{"formula": "ThReZn", "sg": "Imma, no. 74", "xc": "r2SCAN+rVV10", "calculated bandgap [eV]": 0.00}
{"formula": "MgZnSSe", "sg": "Pmm2", "case": "+1.6% biaxial strain in the (010) plane", "xc": "GLLB-SC", "calculated bandgap [eV]": 3.57}
{"formula": "Co5Mn2O8", "sg": "Immm, no. 71", "xc": "r2SCAN+U", "calculated bandgap [eV]": 1.23}
{"formula": "Ca2CdN2", "sg": "I4/mmm, no. 139", "xc": "DD-r2SCANH with spin-orbit coupling", "calculated bandgap [eV]": 1.10}
{"formula": "c-boron nitride", "case": "at 12 GPa", "xc": "non-SCC DFTB (tight binding)", "calculated bandgap [eV]": 9.28, "measured": "BN (cubic, F-43m) at ambient pressure: band gap 6.4 eV"}
{"formula": "rubidium indium molybdate", "sg": "P-3, no. 147", "xc": "hybrid DFT (HSE06)", "calculated bandgap [eV]": 5.65}
{"formula": "BaPt(CN)4", "sg": "P4/mmm, no. 123", "xc": "GW (G₀W₀@HSE06)", "calculated bandgap [eV]": 5.22}
{"formula": "RbBiS2", "sg": "C2/c", "xc": "DD-r2SCANH with spin-orbit coupling", "calculated bandgap [eV]": 2.52, "measured": "RbBiS2 (R-3m): band gap 1.36 eV (300 K, thermal gap)"}
{"formula": "lanthanum copper oxysulfide", "sg": "P4/nmm, no. 129", "xc": "DD-r2SCANH with spin-orbit coupling", "calculated bandgap [eV]": 3.11, "measured": "band gap 3.1 eV"}
{"formula": "barium hexafluorohafnate", "sg": "P-31c, no. 163", "xc": "hybrid DFT (HSE06)", "calculated bandgap [eV]": 8.94}
{"formula": "4H diamond (C)", "sg": "P63/mmc", "xc": "hybrid DFT (HSE06)", "calculated bandgap [eV]": 6.29, "measured": "C (diamond, Fd-3m): band gap 5.48 eV (CVD)"}
{"formula": "NaCl-type zinc sulfide", "xc": "DFT-PBEsol", "calculated bandgap [eV]": 0.00, "measured": "ZnS (β, zincblende, F-43m): band gap 3.84 eV"}